[PBEsol+DMFT at 600 K with a fixed double counting] Fe6Co in No. 166, double counting: fixed, bands: pbesol, kelvin: 600, wavelength: 5000: Eg from paramagnetic DMFT optics = 0.0 eV, reflectivity at 5000 nm (DMFT) = 88 %, DMFT absorption coefficient at 5000 nm = 37.7 per μm, DMFT optical conductivity integrated up to 0.5 eV, normalized to the band-structure value = 59 %, DMFT solar absorptance of a flat metal surface = 28.5 %, DMFT luminous transmittance of a 10 nm thick metallic film = 18 %
[r²SCAN+rVV10] Dy4Sb3 in No. 220: C11 = 138 GPa, C12 = 44.2 GPa, C44 = 29.7 GPa
[r²SCAN+U] K2CuNiO4 in No. 43: net spin moment = 0.0 μ_B/atom
[r²SCAN+rVV10 and r²SCAN] BiO(NO3) in No. 54: wavenumber of the most intense infrared band = 1559 cm^-1, intensity of the strongest IR band = 1563 km/mol, total IR intensity = 6038 km/mol, highest longitudinal-optic (LO) polar mode frequency = 1639 cm^-1
[DFT-r2SCAN] La6PdGe2 in No. 189: saturation magnetization = 0.083 T, spin polarization at EF = 47 %
[r²SCAN+rVV10] ScS(100)/Sb2S3(100) interface: closest atomic contact across the interface = 2.51 Å, interfacial dipole = -1.36 eV
[r²SCAN shifted to the HSE06 gap] SrPd(PO4)2 in No. 147: refractive index extrapolated to infinite wavelength = 2.08, ε∞ = 4.34, index of refraction at 589 nm = 2.22, long-wavelength birefringence = 0.110, optical birefringence at 589 nm = 0.134, reciprocal dispersive power = 9.5
[WC] LiInTe2 in No. 156: calculated band gap = 0.4 eV [measured: LiInTe2 (tetragonal, I-42d): band gap = 1.5 eV (direct)]
[DFT-HSE06] (101) RhCu5 surface in No. 123, 10.0 Å thin film: electron work function = 4.4 eV
[DFT-r2SCAN] HfPd4In3 in No. 139: absolute value of eQV_zz/h at the palladium nucleus = 56.2 MHz, highest pure quadrupole resonance frequency of palladium = 16.3 MHz
[DFT-r2SCAN] Nowotny phase Nb5Si3N: electric field gradient (EFG) Vzz at silicon nuclei = 4.48 ×10²¹ V/m², asymmetry parameter η of the Si EFG tensor = 0.69, electric field gradient (EFG) Vzz at nitrogen nuclei = -0.74 ×10²¹ V/m², asymmetry parameter η of the N EFG tensor = 0.00, absolute value of eQV_zz/h at the nitrogen nucleus = 0.364 MHz, highest pure quadrupole resonance frequency of nitrogen = 0.273 MHz
[MS2] RbCu2VS4 in No. 40: formation energy per atom = -0.8 eV per atom
[r²SCANh] tetragonal ErPO4 (remark: without LO-TO splitting): highest-frequency Γ mode without LO–TO splitting = 1083 cm^-1 [measured: highest zone-centre phonon = 1058 cm⁻¹ (295 K, micro-Raman)]
[r²SCAN with HSE06 band edges] Sr2Bi2O2Se3 in No. 12, F replacing Se, 4i site at (0.37, 0, 0.29), under the growth conditions most favorable for the defect (remark: further charges may be stable): formation energy at the VBM for charge state 0 = 1.50 eV, formation energy at the VBM for charge state -1 = 2.45 eV
[r²SCAN+U] LaMoO4 in No. 63, at T = 300 K: phonon frequency at which cumulative κ_lat reaches 50% of the total = 55 cm^-1, phonon frequency at which cumulative κ_lat reaches 90% of the total = 344 cm^-1
[r²SCAN+rVV10 with HSE06 band edges] CsAgO in No. 139, C replacing O: E_ZPL (hole capture, initial charge 0) = 1.76 eV, relaxation energy for hole capture in charge state 0 = 0.36 eV, mean energy of the phonons coupled to hole capture by a centre of charge 0 = 84 meV, classical hole capture barrier (q = 0) = 1.36 eV, vertical emission energy for radiative hole capture by the 0 state = 1.40 eV, FWHM at room temperature of the luminescence from hole capture by a centre of charge 0 = 0.43 eV
[r²SCAN+U] LaZnFeTiO6 in Pc: me* (DOS) = 18 m_e, CB effective density of states at room temperature = 1.9e+21 per cm³, splitting between the lowest CB and the next like-spin CB = 0.00 eV, valence-band hole effective mass = 9.0 m_e, mh* (DOS) = 8.4 m_e, effective density of states for holes at room temperature = 6.1e+20 per cm³
[r²SCAN with HSE06 band edges] Al2CS in I-42d, Co on Al's site, in the growth that favours it most: formation energy at the VBM for charge state +3 = 2.40 eV, formation energy at the VBM for charge state +2 = 2.08 eV, formation energy at the VBM for charge state +1 = 2.31 eV, formation energy at the VBM for charge state 0 = 3.08 eV, formation energy at the VBM for charge state -1 = 4.83 eV, formation energy at the VBM for charge state -2 = 8.12 eV
[DFT-r2SCAN] SrZn2WN4 in I-42m, at 600 K: third-order force as a percentage of the second-order force for classical thermal displacements = 22, four-phonon share of heat-carrying phonon scattering in per cent = 16, percent of lattice heat conduction due to interband phonon tunneling = 14
[DFT-r2SCAN] MnPd4 in I4/m: u_rms of Mn along c at 298 K = 0.084 Å, u_rms,⊥c(Mn, 298 K) = 0.083 Å, u_rms of Pd along c at 298 K = 0.076 Å, u_rms,⊥c(Pd, 298 K) = 0.076 Å
[r²SCAN+rVV10 with HSE06 band edges] film of TiO2(100) [P42/mnm] on Ag2O(100): hole barrier from TiO2 into Ag2O = -1.22 eV, electron barrier from Ag2O into TiO2 = 1.13 eV
[DFT-r2SCAN] ScFe4As12 in No. 204: net spin moment = 0.0 μ_B/atom
[r²SCAN, against HSE06's band edges] zinc-blende AlP in F-43m, interstitial Si: donor ionization energy ΔED from the conduction band edge = 0.63 eV, depth of the defect's deepest level from the nearer band edge = 0.81 eV
[DFT-r2SCAN] Ti3Ni3PdAs4 in No. 6: number of electrons in occupied 4s states per As atom = 1.6, band center ε_4s − EF of occupied As states = -12.30 eV, number of electrons in occupied 4p states per As atom = 3.9, band center ε_4p − EF of occupied As states = -4.45 eV
[r²SCAN with spin–orbit coupling] Ba2TeSe in Pmmn, holes: Seebeck coefficient α for a doping density of 1e+18/cm³ at 900 K = 686 uV/K, Seebeck coefficient α for a doping density of 1e+19/cm³ at 900 K = 488 uV/K, Seebeck coefficient α for a doping density of 1e+20/cm³ at 900 K = 296 uV/K, Seebeck coefficient α for a doping density of 1e+21/cm³ at 900 K = 130 uV/K
[DFT-r2SCAN] Y2Fe3CoSi4 in No. 115: shear modulus of elasticity = 81.6 GPa, Young's modulus = 201 GPa, Poisson's ratio = 0.23, crystallographic density Dx = 5.67 g cm⁻³, hydrostatic bulk modulus = 125 GPa, universal elastic anisotropy (AU) = 0.21
[DFT-r2SCAN] LiCdBO3 in No. 2: electron mass 10° off the [1−1−1] direction = 0.46 m_e, electron effective mass along a direction 3° from [100] = 0.48 m_e, electron mass 5° off the [01−1] direction = 0.54 m_e
[DFT (LDA)] Ir2Ru in No. 71: cell volume per atom = 14 Å³/atom
[DFT-HSE06] baddeleyite (ZrO2), complex of F replacing O and Sr replacing Zr (remark: the host may rearrange around F_O–Sr_Zr(+2); the host may rearrange around Sr_Zr(+2)): Eb for Fermi level at the host's own trapped hole's level (positive means attraction) = 0.43 eV
[DFT-r2SCAN] monoclinic Sr2SiO4: formation energy per atom = -3.3 eV per atom [measured: formation enthalpy = -2329 kJ/mol (monoclinic)]
[HSE06 with spin–orbit coupling] AgIn3Sb2Te2 in No. 115, valence-band holes: maximum PF/τ at room temperature = 4.3 ×10¹⁰ W/(m K² s), maximum PF/τ at 600 K = 12 ×10¹⁰ W/(m K² s), maximum PF/τ at 900 K = 20 ×10¹⁰ W/(m K² s)
[DFT-r2SCAN] rhombohedral perovskite PrAlO3: vib. free energy (50 K) = 71 meV per atom, vib. free energy (100 K) = 70 meV per atom, vib. free energy (200 K) = 62 meV per atom, vib. free energy (298 K) = 48 meV per atom, vib. free energy (600 K) = -31 meV per atom, vib. free energy (1000 K) = -191 meV per atom